{"formula": "PdTl2KCl5", "sg": "#123", "xc": "HSE06 hybrid DFT", "largest atomic magnetic moment [μB]": 1.07, "μ_0M [T]": 0.00}
{"formula": "AlInN2(11-20) slab", "sg": "#156", "case": "9.9 Å film", "xc": "PBE+D4", "conduction band minimum below the vacuum level [eV]": 4.2}
{"formula": "TeCrO6", "sg": "#6", "case": "free-standing 2D crystal, 1 layer", "xc": "PBE+D3(BJ)", "energy of cleavage [J/m^2]": 0.3}
{"formula": "NaSbTe2(11-20) slab", "sg": "#156", "case": "7.8 Å film", "xc": "r2SCAN meta-GGA", "remark": "doubtful: the cells may differ in a second way, such as a distortion that only some of them made, so their differences needn't come from the stated change", "calculated band gap [eV]": 1.2, "experiment": "bulk NaSbTe2 (alloy, Fm-3m): band gap 0.47 eV"}
{"formula": "W3NbS7Se", "sg": "#6", "case": "-2% uniaxial strain along [100]", "xc": "PBE+D3(BJ)", "cell parameter a [Å]": 5.445, "cell length b [Å]": 3.222, "unit cell dimension c [Å]": 12.08, "ρ_calc [g/cc]": 7.426, "avg. NN distance r_NN [Å]": 2.412, "shortest center-to-vertex distance in the Se coordination polyhedron [Å]": 2.523}
{"formula": "TiTaSi2", "sg": "P4/mmm", "xc": "DFT-LDA", "V/N [Å^3/atom]": 14}
{"formula": "CoCdSb2S2", "sg": "Pm", "xc": "DFT (PBEsol)", "calculated band gap [eV]": 0.0}
{"formula": "Al deposited on Al(100) at 250 K at a rate of 100 ML/s", "xc": "VASP (PBE)", "step-down diffusion barrier [eV]": 0.308, "log₁₀ of the nucleation density in islands/cm²": 12.68, "bare seed fraction at 1 ML [%]": 12.5, "fraction of atoms that exchange places with seed atoms [%]": 0.0}
{"formula": "MnPbCs4Se4", "sg": "#82", "xc": "DFT (PBE)", "V/N [Å^3/atom]": 39}
{"formula": "CrPSe3", "sg": "C2/m", "xc": "DFT (PBE)", "magnetic moment [μB per atom]": 0.0}
{"formula": "MgNa2GeS4", "sg": "#121", "xc": "r2SCAN meta-GGA", "ρ_calc [g/cc]": 2.72, "formation energy ΔE_cp relative to the most competing phases [meV atom⁻¹]": 37, "energy of cohesion [eV per atom]": 3.58}
{"formula": "Cs2GeF6", "sg": "#225", "xc": "DFT (PBEsol)", "calculated minimum direct band gap [eV]": 6.301}
{"formula": "cubic double perovskite OsScBa2O6", "xc": "r2SCAN meta-GGA", "O2 release energy [eV per molecule]": 5.49, "mass loss as O2 in the first decomposition step [%]": 6.6}
{"formula": "cubic SrF2", "sg": "Fm-3m", "xc": "PET-OMat-S (machine-learned potential)", "V/N [Å^3/atom]": 17, "experiment": "volume 15.54 Å³/atom (diffraction)"}
{"formula": "NbTiI5", "sg": "#2", "xc": "r2SCAN+D4", "largest atomic magnetic moment [μB]": 0.71, "μ_0M [T]": 0.00, "energy of the lowest non-ferromagnetic order relative to the ferromagnetic state [meV per magnetic atom]": -18.8}
{"formula": "AlBe4Cu", "sg": "#216", "xc": "r2SCAN meta-GGA", "K_0 [GPa]": 132}
{"formula": "Li2PtAl", "sg": "F-43m", "xc": "r2SCAN meta-GGA", "DOS within ~0.2 eV of E_F [states/eV per atom]": 0.327, "mean carrier speed at the Fermi energy [10⁵ m/s]": 9.069}
{"formula": "A15 Ti3Sb", "xc": "DFT (PBEsol)", "ΔH_f [eV per atom]": -0.4}
{"formula": "NaNbAs2O8", "sg": "#12", "xc": "r2SCAN+rVV10", "K_0 [GPa]": 46}
{"formula": "BaI4", "sg": "Cm", "xc": "r2SCAN meta-GGA", "high-frequency dielectric constant ε_∞ (r2SCAN)": 5.18}
{"formula": "InPS4", "sg": "#82", "case": "+3% uniaxial strain along [100], other dimensions held", "xc": "DFT (PBE)", "ε_s": 9}
{"formula": "Ba2ScNbO6", "sg": "Pmm2", "xc": "r2SCAN meta-GGA", "remark": "doubtful", "directional harmonic mean hole mass ⟨1/m_h*⟩⁻¹ [m0]": 1.679}
{"formula": "AcCl3", "sg": "#176", "xc": "r2SCAN meta-GGA", "ρ_calc [g/cc]": 4.71, "formation energy ΔE_cp relative to the most competing phases [meV atom⁻¹]": -1463, "energy of cohesion [eV per atom]": 4.74, "experiment": "density 4.81 g/cm³"}
{"formula": "Na4HI3", "sg": "#221", "xc": "DFT (PBEsol)", "θ_D from the mean sound velocity [K]": 182.8}
{"formula": "tetragonal MoMgSr2O6", "xc": "r2SCANh", "ΔH_f [eV per atom]": -2.9}
{"formula": "InNi2Gd2", "sg": "#65", "xc": "r2SCAN meta-GGA", "ρ_calc [g/cc]": 8.76, "energy of cohesion [eV per atom]": 4.43, "DOS(E_F) [per eV per atom]": 0.55}
{"formula": "OsSc3", "sg": "#223", "xc": "r2SCAN meta-GGA", "ρ_calc [g/cc]": 6.90, "energy of cohesion [eV per atom]": 5.06, "DOS(E_F) [per eV per atom]": 1.23}
{"formula": "half-Heusler CuMnSb", "xc": "DFT (PBE)", "ΔH_f [eV per atom]": 0.1}
{"formula": "Al2IrRh", "sg": "#123", "xc": "DFT (PBEsol)", "resistivity ρ at 300 K [μΩ·cm]": 6}
{"formula": "KLuS2", "sg": "R-3m", "case": "at 1 GPa", "xc": "DFT (PBE)", "electron effective mass m* [m0]": 0.52}
{"formula": "Ir3Ge7", "sg": "#229", "xc": "DFT (PBEsol)", "DOS within ~0.4 eV of E_F [states/eV per atom]": 0.200}
{"formula": "Ru3Al2Ti", "sg": "#123", "xc": "MACE-MPA-0 (machine-learned potential)", "remark": "without LO-TO splitting", "highest Γ-point phonon frequency [cm^-1]": 319}